Simulation summary

Hg$_5$S$_3$SeTe (space group R3m), lattice parameters set to Cd$_5$S$_3$SeTe values; hybrid DFT (HSE06); calculated electronic band gap: 0.00 eV
Nb$_2$Pt$_2$S$_7$Te (space group Pm); rVV10; calculated electronic band gap: 0.22 eV
CH$_7$N$_5$O$_3$ (space group P$\bar{1}$); hybrid DFT (HSE06); calculated electronic band gap: 5.20 eV
LaSn$_2$Ge (space group P4/mmm); DFT (r2SCAN); calculated electronic band gap: 0.00 eV
Zr2TiS2Se4 (space group P3m1); vdW-DF-cx (remark: doubtful: the gap is so narrow that the bands may be crossed or inverted); calculated electronic band gap: 0.11 eV
tetragonal As2CeDyO2Zn2 (space group #99); hybrid DFT (HSE06) (remark: 4f levels left out); calculated electronic band gap: 1.58 eV
BaAg$_2$PbSi (space group I4mm); DFT-LDA; calculated electronic band gap: 0.00 eV
Ba2CdP2 (space group Cmc21); SCAN0; calculated electronic band gap: 2.14 eV
LT-Li$_6$PS$_5$I; hybrid DFT (HSE06); calculated electronic band gap: 3.42 eV [experimental value: Li6PS5I (F-43m): band gap = 3.91 eV (powder, UV-vis diffuse reflectance)]
Y$_2$Ni$_4$Ga$_3$ (space group Cmce); DFT (r2SCAN); calculated electronic band gap: 0.00 eV
BaYSb (space group I4/mmm); hybrid DFT (HSE06); calculated electronic band gap: 0.00 eV
Sc8InS4 (space group I4/m); DFT (r2SCAN); calculated electronic band gap: 0.00 eV
Sr$_2$Np$_2$N$_5$ (space group Ima2); hybrid DFT (HSE06); calculated electronic band gap: 1.80 eV
Nb$_{10}$SnPb (space group C2/m), uniaxially strained by -2.25% along [100], zero transverse strain; HSEsol; calculated electronic band gap: 0.00 eV
NbCoSi (space group F$\bar{4}$3m), +1.5% uniaxial deformation along [111]; PBEsol+DMFT; calculated electronic band gap: 0.84 eV
RbSbOSe (space group Cc); hybrid DFT (HSE06); calculated electronic band gap: 2.72 eV
LaCuSnSe3 (space group P21/m); hybrid DFT (HSE06); calculated electronic band gap: 1.49 eV
CuS$_2$O$_7$ (space group P$\bar{1}$), pressurized to 9 GPa; B3PW91; calculated electronic band gap: 3.71 eV
Ba$_2$Au$_2$Zn (space group C2/m), under biaxial strain of +1.6% in the (001) plane; vdW-DF3-opt2; calculated electronic band gap: 0.00 eV
Cu$_3$O$_4$ (space group Fm$\bar{3}$m); SCAN; calculated electronic band gap: 0.00 eV
TeSe$_3$O (space group P1), under biaxial strain of -1.5% in the (001) plane; WC; calculated electronic band gap: 0.94 eV
CaGa$_2$Si$_2$ (space group P6$_3$/mmc), lattice parameters set to CaAl$_2$Si$_2$ values; HISS; calculated electronic band gap: 0.00 eV
MgAu$_2$In$_2$ (space group Pmmn); DFT (r2SCAN); calculated electronic band gap: 0.00 eV
L12 FePt3 (space group Pm-3m); DFT (r2SCAN); calculated electronic band gap: 0.00 eV
Nb$_3$W$_3$Ga$_2$ (space group R32); LAK; calculated electronic band gap: 0.00 eV
Na6NpO6 (space group R-3); DFT (r2SCAN); calculated electronic band gap: 2.27 eV
tetragonal CoFeCaSi2 (space group I-4m2); HSEsol; calculated electronic band gap: 0.00 eV
PrGdV$_2$O$_8$ (space group I$\bar{4}$m2); DFT (r2SCAN) (remark: 4f levels left out); calculated electronic band gap: 3.35 eV
GeSiO4 (space group P21); DFT (r2SCAN); calculated electronic band gap: 4.98 eV
C$_{44}$H$_{32}$ (space group P$\bar{1}$); hybrid DFT (HSE06); calculated electronic band gap: 1.48 eV
Na$_4$BiPu$_3$S$_8$ (space group R$\bar{3}$m); hybrid DFT (HSE06); calculated electronic band gap: 2.61 eV
Bi$_2$TeS$_2$ (space group R3m); hybrid DFT (HSE06); calculated electronic band gap: 1.15 eV